Simulation summary

3R-molybdenum ditelluride | r²SCAN+rVV10 | mean atomic volume 25.8 Å³ per atom; vs observed: MoTe2 (P63/mmc): volume = 24.96 Å³/atom (diffraction)
AuAl (P2₁/m), uniaxial strain ε = +0.5% along [001] | HISS | mean atomic volume 16.9 Å³ per atom
NaLi2AgI4 (Aem2) | PET-MAD-S 1.6+D3(BJ) (machine-learned potential) | mean atomic volume 34.6 Å³ per atom
orthorhombic lithium magnesium nitride | HSE06 hybrid DFT | mean atomic volume 10.2 Å³ per atom
MgLu₂Al₇ (P4̄m2) | r2SCAN meta-GGA | mean atomic volume 19.8 Å³ per atom
MgCeSn (I4/mmm), (100) plane strained biaxially by +2% | r2SCAN meta-GGA | mean atomic volume 28.8 Å³ per atom
CsVS₂ (I4₁22) | r²SCAN+rVV10 | mean atomic volume 32.2 Å³ per atom
CaNiRuO6 (C2) | r²SCAN+U | mean atomic volume 11.9 Å³ per atom
CrB-type vanadium monoboride | PET-OMat-S (machine-learned potential) | mean atomic volume 9.1 Å³ per atom; vs observed: volume = 9.43 Å³/atom (diffraction)
PbGa₂O₄ (Ama2) | r2SCAN meta-GGA | mean atomic volume 15.2 Å³ per atom; vs observed: volume = 15.07 Å³/atom (diffraction)
Pt₆Se (R3̄m) | r2SCAN meta-GGA | mean atomic volume 15.8 Å³ per atom
CsTcF6 (Fm-3m) | rSCAN | mean atomic volume 28.6 Å³ per atom
Ba₇AgSb₂O₂ (I4/mmm) | r²SCAN+rVV10 | mean atomic volume 34.2 Å³ per atom
U₂Mo (I4/mmm) | HSE06 hybrid DFT | mean atomic volume 18.3 Å³ per atom
ZrTiSe₂S₂ (P2/m), (100) plane strained biaxially by -0.75% | r²SCAN+D3(BJ) | mean atomic volume 22.1 Å³ per atom
TlAs₄F₁₃ (I4̄) | r2SCAN meta-GGA | mean atomic volume 16.1 Å³ per atom
monoclinic lithium zirconate (C2/c) | SCAN | mean atomic volume 10.1 Å³ per atom
CuAg₁₂Au₃ (P4/mmm) | r2SCAN meta-GGA | mean atomic volume 17.0 Å³ per atom
CaFeC (P4/nmm) | GGA-PBEsol | mean atomic volume 15.6 Å³ per atom
SrIr₂Zn₉ (I4₁/amd) | r2SCAN meta-GGA | mean atomic volume 16.1 Å³ per atom
PbInFeF₆ (P3m1) | GGA-PBEsol | mean atomic volume 14.8 Å³ per atom
In4Se3S (P63mc) | r²SCAN+rVV10 | mean atomic volume 28.7 Å³ per atom
MoFeAl (I4mm) | r2SCAN meta-GGA | mean atomic volume 13.5 Å³ per atom
K₃RuO₄F (I4/mcm) | r2SCAN meta-GGA | mean atomic volume 17.4 Å³ per atom